DFT results

compound; symmetry; system; measured; method; remark; result
Ga₆P₇H₃; R3; -; -; r2SCAN; -; theoretical energy gap 1.95 eV
LiSiON; Pmn2₁; -; -; r2SCAN; -; formation energy -2.01 eV atom⁻¹
YBeBr; P-3m1; -; -; r2SCAN with the coupling to phonons; -; linear specific heat coefficient at the r2SCAN level 6.53 mJ/(mol K²)
rock-salt RbCl; Fm-3m; -; band gap 8.2 eV (NaCl type), density 2.825 g/cm³ (rock salt, 300 K, X-ray density); HSE06; -; "theoretical direct band gap 6.18 eV; crystallographic density D_x 2.72 g cm⁻³"
RbMn2ScTe4; Cmme; -; -; r2SCAN+rVV10; -; net spin moment 0.00 μB per atom
Ra₃GeO₅; I4/mcm; NM calculation; -; r2SCAN; -; "crystallographic density D_x 8.17 g cm⁻³; atomization energy per atom 5.11 eV atom⁻¹"
InAlSb₂; P4̄m2; (001)-plane biaxial strain: -0.75%; -; PBEsol; -; V/N 31.6 Å³/atom
anti-K2NiF4-type Ca₄Sb₂O; -; -; volume 25.53 Å³/atom (diffraction); r2SCAN; -; V/N 25.5 Å³/atom
Na₃BO₃ (trisodium orthoborate); P6̄2m; -; -; r2SCAN; -; "crystallographic density D_x 2.73 g cm⁻³; E_compound − E_competing phases 47 meV atom⁻¹; atomization energy per atom 4.66 eV atom⁻¹"
LiFe(CN₂)₂; Pnnm; -; -; r2SCAN; -; "largest altermagnetic splitting between spin-up and spin-down bands 0.46 eV; average AM spin splitting 0.088 eV; energy of the lowest non-altermagnetic order relative to the lowest altermagnetic order 44.2 meV per magnetic atom"
EuGeN; P4/nmm; -; -; r2SCAN; -; "largest atomic magnetic moment 6.52 μ_B; μ_0M 1.52 T; abs((N_↑ − N_↓)/(N_↑ + N_↓)) at E_F 73 %; E(lowest non-FM order) − E(FM) 24 meV per magnetic atom"
rocksalt lithium chloride; -; (110) plane strained biaxially by +3%, remaining dimensions unchanged; unstrained LiCl (Fm-3m): band gap 9.5 eV (approximate, exciton absorption not clearly separated, optical absorption); GW (G0W0@PBE); -; theoretical minimum direct band gap 8.558 eV
RbCdZrF₇; Cmcm; -; -; PBE0; -; "theoretical direct band gap 8.23 eV; crystallographic density D_x 4.28 g cm⁻³; E_compound − E_competing phases -18 meV atom⁻¹"
Ti₂CoAl; Fm3̄m; -; -; PBE; -; "crystallographic density D_x 5.06 g cm⁻³; E_compound − E_competing phases 141 meV atom⁻¹; atomization energy per atom 5.06 eV atom⁻¹; DOS(E_F) 0.30 per eV per atom"
Ti₅CuP₂; C2; -; -; r2SCAN; the magnetic order is undecided; "largest atomic magnetic moment 0.45 μ_B; μ_0M 0.08 T; abs((N_↑ − N_↓)/(N_↑ + N_↓)) at E_F 2 %; E(lowest non-FM order) − E(FM) -1.4 meV per magnetic atom"
BiCdO₂Cl; I4mm; -; -; r2SCAN+rVV10; -; "crystallographic density D_x 7.33 g cm⁻³; E_compound − E_competing phases 70 meV atom⁻¹; atomization energy per atom 3.54 eV atom⁻¹"
Sc₂Ge₂Te₅; P3̄m1; (112̄0)-plane biaxial strain: +1%; -; HSE06; -; theoretical minimum direct band gap 1.123 eV
Al in Cu at 620 °C and +1.5 GPa; -; -; -; PBEsol energies in the five-frequency model; positive pressure is hydrostatic tension; diffusion activation energy Q_solute 1.98 eV
Ca₃GaN; Pm3̄m; compare: mixture; -; PBEsol; -; "volume calculated with the PBEsol functional 22.30 Å³/atom; energy of formation ΔE_f (GGA-PBEsol) -0.653 eV atom⁻¹"
ScAlN2; P-4m2; -0.75% biaxial strain in the (100) plane; -; PBEsol; without LO-TO splitting; highest Γ-point phonon frequency 659 cm-1
γ-TiH; P42/mmc; at 7.5 GPa; -; PBE; -; "N(E) within ~0.2 eV of E_F 0.564 states/eV per atom; mean carrier speed at the Fermi energy 2.537 10⁵ m/s"
BaTl₃; P6₃/mmc; -; -; PBEsol with the coupling to phonons; -; linear specific heat coefficient 9.66 mJ/(mol K²)
NaV₃C₂O₂; P6₃/mmc; -; -; r2SCAN; -; "crystallographic density D_x 5.04 g cm⁻³; E_compound − E_competing phases 86 meV atom⁻¹; atomization energy per atom 5.91 eV atom⁻¹; DOS(E_F) 0.33 per eV per atom"
Ag2YAuCl6; Fm-3m; -; -; SevenNet-0 (machine-learned potential); -; lowest zone-centre optic mode frequency (negative when imaginary) -103.5 cm-1